HgS (cinnabar, P3121, Z = 3) by measurement -> volume of the conventional unit cell 143 Å³
BaC2 (tetragonal, CaC2 type, I4/mmm, Z = 2) by measurement -> volume of the conventional unit cell 137 Å³
Ba2YIrO6 (cubic ordered double perovskite, Fm-3m, 40 atoms per cell, 300 K, neutron powder diffraction) by measurement -> volume of the conventional unit cell 583 Å³
La4Ba2Cu2O10 (P4/mbm, 18 atoms per cell, single crystal) by measurement -> volume of the conventional unit cell 275 Å³
Ce2TeO2 (I4/mmm, Z = 2, powder X-ray diffraction) by measurement -> volume of the conventional unit cell 214 Å³
Pr9Sb5O5 (P4/n, Z = 2, 296 K, diffraction) by measurement -> volume of the conventional unit cell 956 Å³
Cs4Mo5P2O22 (C2221, 132 atoms per cell, 296 K, diffraction) by measurement -> volume of the conventional unit cell 2410 Å³
Na3P (Na3As type, P63/mmc, Z = 2) by measurement -> volume of the conventional unit cell 189 Å³
B6P (rhombohedral, R-3m, hexagonal axes, 42 atoms per cell) by measurement -> volume of the conventional unit cell 368 Å³
CsICl2 (R-3m, hexagonal axes, Z = 3, diffraction) by measurement -> volume of the conventional unit cell 423 Å³
LaRh3B2 (CeCo3B2 type, P6/mmm, Z = 1) by measurement -> volume of the conventional unit cell 82 Å³
(NH4)2CuCl4(H2O)2 (P42/mnm, Z = 2) by measurement -> volume of the conventional unit cell 457 Å³
Y5Sn3 (P63/mcm, 16 atoms per cell, diffraction) by measurement -> volume of the conventional unit cell 449 Å³
Hf2AlC (P63/mmc, Z = 2) by measurement -> volume of the conventional unit cell 134 Å³
LiTlF4 (scheelite, I41/a, Z = 4) by measurement -> volume of the conventional unit cell 278 Å³
GaF3 (R-3c, hexagonal axes, Z = 6, 293 K, diffraction) by measurement -> volume of the conventional unit cell 283 Å³